When Ba13Sn8Si6P22 (I-42m) is calculated with r2SCAN+rVV10, the energy offset between the first and second valence bands is 0.00 eV.
When C20H24 (R-3) is calculated with r2SCAN+rVV10 shifted to the HSE06 gap, the static refractive index n(0) is 1.73, the high-frequency relative permittivity is 2.99, the n(589 nm) is 1.77, the long-wavelength birefringence is 0.049, the 589 nm birefringence is 0.055 and the Abbe number (νd) is 26.
We ran optB88-vdW on K2AgIn3Se6 (C2/c) and found that its calculated lowest direct bandgap is 0.99 eV.
We ran r2SCAN + spin-orbit coupling on BaCaZnTe3 (Cmcm) and found that its intrinsic a-axis thermopower at 900 K is -494 μV K⁻¹ and its intrinsic Sbb(900 K) is -82 μV K⁻¹.
When Na2In3Ge (Cm) is calculated with r2SCAN meta-GGA, the plasma energy is 3.72 eV, the vF,rms is 7.51 ×10⁵ m/s, the interconnect figure of merit ρλ is 27.5 ×10⁻¹⁶ Ω m², the ħω_p,min is 3.16 eV, the ωp,max is 4.32 eV and the resistivity–mean free path product along the best axis is 20.6 ×10⁻¹⁶ Ω m².
We ran GW (G0W0@r2SCAN) on K2PbCr2O8 (R-3m) and found that its calculated lowest direct bandgap is 4.70 eV, its QP renormalization factor Z_VBM is 0.74, its QP renormalization factor Z_CBM is 0.74, its calculated Eg^SOC is 4.36 eV and its calculated direct band gap with SOC is 4.51 eV.
When SrRh6GeSb3 (P-6m2) is calculated with r2SCAN meta-GGA, the mean Bader charge on strontium atoms is 1.35 e, the mean Bader charge on rhodium atoms is -0.42 e, the mean Bader charge on germanium atoms is 0.43 e and the mean Bader charge on antimony atoms is 0.24 e.
When K3Rb3H4F2 (C2) is calculated with HSE12s, the calculated direct gap Eg,dir is 4.764 eV and the hole effective mass mh* harmonically averaged over directions is 1.508 m0.
When Ba2LaCu6 (P6/mmm) is calculated with r2SCAN meta-GGA, the interband imaginary permittivity ε″ at 3 eV is 8.9 and the interband imaginary permittivity ε″ at 5 eV is 3.6.
When Nb7As4 (C2/m) is calculated with DFT (PBEsol), the superconducting gap Δ is 0.40 meV, the superconducting gap spread is 35 %, the London penetration length is 99 nm, the ξ is 88 nm, the phonon-enhanced Sommerfeld coefficient is 24 mJ/(K² mol of formula units) and the spin-summed Fermi-level DOS is 0.58 per eV per atom.
We ran r2SCAN meta-GGA on La2MnZnN (P4/mmm) and found that its plasma energy is 2.72 eV, its vF,rms is 4.67 ×10⁵ m/s, its interconnect figure of merit ρλ is 32.2 ×10⁻¹⁶ Ω m², its ħω_p,min is 2.32 eV, its ωp,max is 2.90 eV and its resistivity–mean free path product along the best axis is 28.5 ×10⁻¹⁶ Ω m².
We ran r2SCAN shifted to the HSE06 gap + spin-orbit coupling on RbKPb2F6 (Amm2) and found that its static refractive index n(0) is 1.65, its high-frequency relative permittivity is 2.72, its n(589 nm) is 1.68, its long-wavelength birefringence is 0.021, its 589 nm birefringence is 0.026 and its Abbe number (νd) is 25.
We ran r2SCAN+U on BiCrTiO6 (P42nm) and found that its upper limit of the phonon spectrum is 743 1/cm, its mean phonon frequency is 373 1/cm, its first-moment Debye temperature is 715 K, its largest frequency gap in the phonon band structure is 30 1/cm, its zero-point energy is 69.3 meV per atom and its heat capacity per unit mass at constant volume and 298 K is 0.417 kJ/(kg K).
We ran r2SCAN+U on NiScTeO6 (P42nm) and found that its mh* (ab plane) is 1.8 m0 and its hole mass parallel to the c-axis is 2.3 m0.
We ran DFT (PBEsol) on Zr3NbPd4Ga4 (Cm) and found that its bulk elastic modulus is 152 GPa.
When Na2UHfN4 (P2/m) is calculated with r2SCAN meta-GGA, the energy above hull (E_hull) is 0.0 meV per atom, the energy of cohesion is 5.45 eV/atom, the mass density is 7.84 g/cm3 and the formation energy with SOC is -1.340 eV/atom.
We ran r2SCAN meta-GGA on Ba2Rh4Sn3Sb (P-4m2) and found that its calculated Eg is 0.0 eV.
When Ti3InO (Pm-3m) is calculated with r2SCAN meta-GGA, the mass density is 6.14 g/cm3, the energy relative to competing phases is 52 meV per atom, the energy of cohesion is 5.10 eV/atom and the N(EF) is 0.64 per eV per atom.
When CaCo2In3 (Cmcm) is calculated with r2SCAN meta-GGA, the absolute value of eQV_zz/h at the cobalt nucleus is 13.3 MHz and the Co NQR frequency ν_NQR (highest line) is 2.81 MHz.
When copper(II) hexafluorotitanate (P-1) is calculated with r2SCAN meta-GGA, the C11 is 56.4 GPa, the C12 is -11.7 GPa, the C13 is 22.8 GPa, the C22 is 44.7 GPa, the C23 is 22.5 GPa and the C33 is 88.5 GPa.
When NaNbO3 (R3c) is calculated with r2SCAN meta-GGA (remark: signs depend on the cell's orientation), the piezoelectric stress coefficient e15 is 4.24 C m⁻², the piezoelectric stress coefficient e22 is 2.75 C m⁻², the piezoelectric stress coefficient e31 is 0.82 C m⁻² and the piezoelectric stress coefficient e33 is 3.01 C m⁻².
We ran r2SCAN meta-GGA on the (010) surface plane of LiSiB6 (Cmce) (terminated by Li over Si, from the bulk band edges) and found that its surface ionization potential is 5.9 eV.
We ran HSE06 hybrid DFT on KBaLaBr6 (P-31c) and found that its calculated Eg is 5.6 eV.
We ran r2SCAN+rVV10 shifted to the HSE06 gap on Na2PmErTe4 (P2/m) (remark: 4f levels left out) and found that its calculated excess of the optical onset over the energy gap is 0.97 eV, its energy at which direct absorption first reaches 10 per micrometre is 2.84 eV, its linear absorption coefficient (direct transitions, 589 nm) is 0.19 per μm and its η_max of an ideal 0.5 μm thick solar cell (direct transitions only) is 9.6 %.
When the (112) surface plane of ZrRhCu2 (I4/mmm) is calculated with the study of adsorption in HSE06 (starting from r2SCAN's structures), the HSE06-calculated hydrogen adsorption energy ΔE_H is -0.754 eV.
When Nb4Ti3Mo2 (P-3m1) is calculated with MACE-MPA-0 (machine-learned potential), the frequency of the lowest Γ-point optical mode (negative values denote imaginary frequencies) is 89.06 1/cm.
When LiEuPSe4 (Ama2) (on the r2SCAN+rVV10 structure) is calculated with HSE06 hybrid DFT, the calculated lowest direct bandgap is 1.37 eV. In the lab, LiEuPSe4 (Ama2) shows a band gap of 2.0 eV.
When the interface between YTe and α-Ga2O3(0001) is calculated with r2SCAN with HSE06 band edges (remark: this method failed its lab check), the barrier height ΦBn is -0.03 eV and the barrier height ΦBp is 4.65 eV.
When the (101) surface plane of AgMg2InSe4 (I-42m) (terminated by half a layer of Ag over Se) is calculated with r2SCAN+rVV10, the out-of-plane displacement of outer silver atoms (positive away from the slab centre) is -1.03 Å.
When Ag4PdF7 (P1) is calculated with r2SCAN meta-GGA, the magnetization is 0.068 T.
When Co2GeO3 (P-1) (at 600 K) is calculated with r2SCAN+U, the lattice contribution to the thermal conductivity parallel to a is 2.5 W/(m·K), the lattice thermal conductivity κl in the b direction is 1.9 W/(m·K) and the lattice part of the thermal conductivity along c is 2.8 W/(m·K).
We ran r2SCAN meta-GGA on RhGeSbO6 (P-31c) and found that its energy offset between the first and second valence bands is 0.29 eV.